Formula; Symmetry; System; Functional; Remark; Average volume per atom [Å^3/atom]; expt.
B₂C₂Ca; I4/mcm; -; SG4; -; 10.3; -
Dy₅Mn₂O₁₂; C2/m; -; r2SCAN+U; -; 12.6; -
Ga₂TaTi₄V; I4/mmm; (001) biaxial strain, ε = +2%; DFT-HSE06; doubtful; 16.2; -
AlAuCaMg; C2/m; -; DFT-r2SCAN; -; 22.0; -
Y4AgGa3; P-1; -; DFT-r2SCAN; -; 24.1; -
CMoNTi; P-3m1; -; PET-OMat-S (machine-learned potential); -; 10.2; -
Br₃Cl₃GdK₃; R3; -; r2SCAN+rVV10; -; 34.5; -
CrN₄Sr₃; Pbca; -; DFT-r2SCAN; -; 17.1; volume = 17.02 Å³/atom (293 K, diffraction)
c-BN; -; +2.4% [001] uniaxial strain; DFT-r2SCAN; -; 6.0; unstrained BN (F-43m): volume = 5.91 Å³/atom (diffraction)
Al₂CrZn; P4/mmm; -; DFT-r2SCAN; -; 14.4; -
CuNbTe₂; P2₁/m; -; DFT-r2SCAN; -; 22.7; -
Cs2AuCuSeS; P1; -; DFT-r2SCAN; -; 37.0; -